1. CoPt (C2/m, no. 12): r²SCAN formation energy relative to the convex hull 54 meV atom⁻¹, cohesive energy 5.29 eV/atom, N(E_F) 0.74 per eV per atom, unrenormalised electronic heat capacity coefficient 3.50 mJ/(mol K²), mass density 15.87 g cm⁻³, ΔH_f (incl. SOC) -0.074 eV/atom [expt.: CoPt (P4/mmm): formation enthalpy -25 kJ/mol (thermochemical compilation); CoPt (P4/mmm): density 15.5 g/cm³ (equiatomic permanent-magnet alloy)]
2. M-neodymium tantalate (NdTaO4): r²SCAN molar heat capacity at constant volume at 50 K 20.4 J/(mol K), molar heat capacity at constant volume at 100 K 51.6 J/(mol K), molar heat capacity at constant volume at 200 K 92.4 J/(mol K), molar heat capacity at constant volume at 298 K 114.6 J/(mol K), molar heat capacity at constant volume at 600 K 138.6 J/(mol K), molar heat capacity at constant volume at 1000 K 145.2 J/(mol K) [expt.: heat capacity 121.4 J/(mol K) (powder, 298.15 K, adiabatic calorimetry)]